r²SCAN+rVV10 run on TlAg2ICl2 [P2_1/m] finished: number of 6s electrons per thallium atom in filled states = 2.0, occupied Tl 6s band center relative to the valence band maximum = -3.45 eV, number of 6p electrons per thallium atom in filled states = 0.8, number of 4d electrons per silver atom in filled states = 9.9, occupied Ag 4d band center relative to the valence band maximum = -2.75 eV, number of 5p electrons per iodine atom in filled states = 5.3
r²SCAN+U run on NaBaCoF6 [P21/c] finished: energy above hull (E_hull) = 4 meV atom⁻¹, volumetric mass density = 4.15 g/cm3
DFT-r2SCAN run on Al8SiO14 [Pmc2_1] (remark: signs depend on the cell's orientation) finished: piezoelectric coefficient e15 = -0.17 C/m², piezoelectric coefficient e24 = 0.09 C/m², piezoelectric coefficient e31 = -0.13 C/m², piezoelectric coefficient e32 = 0.00 C/m², piezoelectric coefficient e33 = -0.01 C/m²
DFT-r2SCAN run on Ba3Y2O6 [R-3c] finished: compression modulus = 81 GPa
WC run on BaSr2Au3O6 [C2/m] finished: formation energy from the elements = -1.5 eV atom⁻¹
HSE12 run on Sc2HfTe4 [Cmmm] finished: computed bandgap energy = 0.0 eV
r²SCAN+rVV10 shifted to the HSE06 gap run on K3InNp2S6 [C2/m] finished: refractive index at 589 nm for light polarized along b = 1.04, index of refraction along a at a wavelength of 589 nm = 1.05, n(589 nm, E ⊥ ab) = 2.24
DFT-r2SCAN run on V8GaC4 [C2/m], (20-3) face finished: work function Φ = 4.1 eV
DFT-HSE06 run on Sr6La2Al5Ta3O24 [R-3m] finished: computed band gap in the presence of spin-orbit coupling = 4.96 eV
DFT-r2SCAN run on HfPdZn4 [P6/mmm] finished: reflectivity for light of wavelength 450 nm = 44 %, reflectivity for light of wavelength 550 nm = 53 %, reflectivity for light of wavelength 633 nm = 53 %, reflectivity for light of wavelength 650 nm = 53 %
DFT-r2SCAN run on Hf3Pd2PtAl3 [P-6] finished: absorptive part ε2 of the interband dielectric function averaged from 800 to 2500 nm = 31
DFT-r2SCAN run on La12MgSi5 [Immm] finished: atomisation energy per atom = 4.49 eV atom⁻¹, volumetric mass density = 5.42 g/cm3
r²SCAN+U run on MnWO4 [Cmcm] finished: average manganese spin moment with its induced spin polarisation included = 5 μ_B
DFT-r2SCAN run on Cu2Cd0.5Zn0.5GeSe4 [I-42m], statistically disordered mixed crystal finished: average Cd–Se bond length = 2.65 angstrom, average Zn–Se bond length = 2.49 angstrom
DFT-HSE06 run on Sr2BiGaO5 [Cmc2_1] finished: computed bandgap energy = 3.1 eV
DFT-HSE06 run on trigonal Se [P3_121], Br at a substitutional site finished: (+/0) CTL above the VBM = 0.67 eV, (+/0) CTL below the CBM = 0.90 eV, (0/-) CTL above the VBM = 0.91 eV, (0/-) CTL below the CBM = 0.66 eV
DFT-r2SCAN run on BaAc2ZnO5 [I4/mcm] finished: elastic stiffness constant C11 = 176 GPa, elastic stiffness constant C12 = 78.4 GPa, elastic stiffness constant C13 = 71.9 GPa, elastic stiffness constant C33 = 178 GPa, elastic stiffness constant C44 = 54.2 GPa, elastic stiffness constant C66 = 57.1 GPa
DFT-HSE06 run on amorphous Si4N2O5, Co on the Si site (remark: this method missed its lab check in oxides; a learned potential made the glass; HSE06 spreads holes too much in silica; only 3 of 6 sites gave a value) finished: SD of vertical charge transition level from E_VBM across defect sites (q: -1 → 0) = 0.30 eV
r²SCAN+rVV10 run on ullmannite-type BiIrS finished: formation energy from the elements = -0.4 eV atom⁻¹
DFT-r2SCAN run on Gd2S3-type Sc2O3 finished: average volume per atom = 10 Å3/atom; vs experiment: Sc2O3 (Ia-3): volume = 11.80 Å³/atom (diffraction)
DFT-r2SCAN run on Y2Ni4CuSb3 [P-4m2] finished: maximum ρλ over the transport axes = 34.0 ×10⁻¹⁶ Ω m²
r²SCAN+rVV10 run on La6SbTe3S2 [C2/m] finished: centroid of the occupied S 3p PDOS (EF = 0) = -4.68 eV
DFT-r2SCAN run on Ba3Al2Sn4 [C2/m] finished: absorption cross section per unit volume of a small sphere in water from 400 to 700 nm = 10 μm²/μm³, absorption cross section per unit volume of a small sphere in water from 700 to 1350 nm = 3.3 μm²/μm³
r²SCAN+U run on NaCo(CO3)2 [R-3] finished: effective density of states at the valence band edge at 300 K = 7.4e+20 per cm³, energy spacing of the two uppermost valence bands = 0.00 eV, energy separation between the spin-up and spin-down valence-band maxima = 0.13 eV
HSE06 with spin–orbit coupling run on Ba2ZnO3 [C2/c], mobile holes (h⁺) (remark: The holes are so heavy that they may hop rather than move in bands, which the calculation assumes) finished: 900 K Seebeck coefficient when doped to 1e+18 carriers per cubic centimeter = 873 uV/K, 900 K Seebeck coefficient when doped to 1e+19 carriers per cubic centimeter = 674 uV/K, 900 K Seebeck coefficient when doped to 1e+20 carriers per cubic centimeter = 476 uV/K, 900 K Seebeck coefficient when doped to 1e+21 carriers per cubic centimeter = 279 uV/K
DFT-r2SCAN run on keatite (SiO2) [P43212], interstitial H finished: binding energy Eb of one inserted H atom = -2.39 eV, volume change on inserting one H atom = -3.0 Å3, total magnetic moment of the cell with one extra H atom relative to the pristine cell = 1 μ_B
DFT-r2SCAN run on Pd3B2 [P2_1/c] finished: net magnetization = 0.0 μB/atom
DFT-HSE06 run on TiNb2 [I4/mmm], neutral Ti vacancy, 27-site supercell, μ_Nb at the Nb-rich limit (remark: doubtful: it includes the strain energy of another functional's geometry) finished: E_f = 2.3 eV
r²SCAN with HSE06 band edges run on CaZrV2O8 [I-4m2], O vacancy, lattice site 8i, frac. coords [0.32, 0, 0.06] (remark: further charges may be stable) finished: PL FWHM (300 K, hole capture, initial charge +1) = 0.67 eV
r²SCAN+rVV10 run on C9H10Br3NO [P-1] finished: electric field gradient (EFG) Vzz at oxygen nuclei = 16.5 ×10²¹ V/m², electric field gradient asymmetry η at the oxygen nucleus = 0.89, absolute value of the nuclear quadrupole coupling constant of oxygen = 10.2 MHz, highest nuclear quadrupole resonance frequency of oxygen = 2.74 MHz, electric field gradient (EFG) Vzz at nitrogen nuclei = -10.2 ×10²¹ V/m², electric field gradient asymmetry η at the nitrogen nucleus = 0.07
DFT-r2SCAN run on CaCo3Ge2 [P6/mmm] finished: perceptual lightness L* = 74, CIELAB a* (+ red, − green) = 2, CIE 1976 b* coordinate = 2, CIELAB chroma = 3
DFT-r2SCAN run on double perovskite Ca2CoTeO6 (remark: doubtful: the cell isn't fully relaxed) finished: formation energy from the elements = -2.1 eV atom⁻¹